DFT-r2SCAN predicts that C15b SnCu4Mg has a planar-surface αs of 33 %, a −ε1/ε2 at 555 nm of 0.77, a reflectivity at 555 nm of 73 %, a luminous transmittance in daylight (10 nm film) of 14 %, a reflectance difference between polarizations at 555 nm of 0 points and a middle principal plasma frequency normalised by the highest of 1.

the Bethe-Salpeter equation (on r²SCAN's bands) gives tetragonal AlKH2F2 (P4/mmm) a BSE binding energy of the lowest singlet exciton of 1.095 eV.

r²SCAN+U predicts that tetragonal CoNiBi2O6 (I4mm) has a net magnetization of 0.00 μ_B/atom.

DFT-PBE predicts that the (110) surface of Al2Ru (Fm-3m) (12.2 Å film) (remark: doubtful: it includes the strain energy of another functional's geometry) has a surface energy of 1.45 J m-2.

DFT-PBEsol predicts that Ca3GeAs (Pm-3m) has a density ρ of 2.785 g/cm3, a mean nearest-neighbour distance of 2.937 angstrom, a unit-cell parameter a of 5.425 angstrom and a mean distance d_avg of the 6 nearest atoms from the As site of 2.713 angstrom.

r²SCAN+rVV10 predicts that rhombohedral Sc3CNF2 (R3m) has a calculated Eg of 0.69 eV.

DFT-HSE06 predicts that cubic WBe4O7 (F-43m) has a calculated min. direct gap of 4.23 eV, a density ρ of 5.07 g/cm3 and an E_hull (compound itself excluded from the hull) of 42 meV/atom.

r²SCAN+D4 gives triclinic SbSe2Br7 (P-1) a density ρ of 4.09 g/cm3.

DFT-r2SCAN gives orthorhombic Li2HPO4 (Pmn21) an average volume per atom of 9.9 Å^3/atom.

DFT-r2SCAN gives Ba2CeLuO6 (Pm) a calculated min. direct gap of 2.31 eV.

DFT-PBEsol predicts that tetragonal Ni4HfP2 (P42/mnm) has a net magnetization of 0.00 μ_B/atom.

DFT-r2SCAN gives orthorhombic Na3ScB2O6 (Pnnm) (remark: without LO-TO splitting) an ω_max(Γ) of 1418 cm^-1.

DFT-r2SCAN predicts that rhombohedral WMgSr2O6 (R-3) has a net magnetization of 0.00 μ_B/atom.

mBJ gives orthorhombic Zr2HfSiO8 (Pmm2) (in the HfZr2TiO8 lattice) a hole effective mass (harmonic mean over directions) of 2.696 mₑ.

r²SCAN+rVV10 gives alpha-quartz GeO2 (P3121) a density ρ of 4.39 g/cm3 and a cohesive energy per atom of 5.05 eV/atom. When it is measured, the density is 4.25 g/cm³ (hexagonal, 298 K) and the cohesive energy is 4.9094 eV per atom (hexagonal, 0 K).

DFT-r2SCAN gives hexagonal Ga2Pd3Sr (P6/mmm) a spectral width of the hyperbolic region of 0.00 eV, a chroma of 12, a L* value of 84, an a* (CIE 1976 L*a*b*) of -3, a b* component in CIE L*a*b* color space of 12 and a smallest principal value of ħω_p of 2.58 eV.

DFT-r2SCAN gives orthorhombic Au2O3 (Fdd2) a net magnetization of 0.00 μ_B/atom.

DFT-r2SCAN gives rhombohedral InScN2 (R-3m) (+1% biaxial strain parallel to (0001)) a calculated direct band gap of 2.657 eV.

DFT-r2SCAN gives trigonal CdLuB (P-3m1) a formation energy per atom of -0.42 eV/atom.

DFT-r2SCAN predicts that tetragonal BeLi2Cl4 (I-42m) has a density ρ of 1.80 g/cm3 and an E_hull (compound itself excluded from the hull) of 7 meV/atom.

DFT-r2SCAN predicts that Sr3W2O9 (R-3m) has a net magnetization of 0.00 μ_B/atom.

DFT-r2SCAN gives monoclinic Hf2Rb5Cl13 (C2/m) a formation energy per atom of -2.26 eV/atom.

DFT-PBE predicts that monoclinic TiSiO4 (P2) (remark: doubtful) has a CBM effective mass of 5.60 mₑ.

DFT-r2SCAN gives hexagonal SrO2 (P63/mmc) an average volume per atom of 16.6 Å^3/atom. Measurements on SrO2 (I4/mmm) find a volume of 13.76 Å³/atom (diffraction).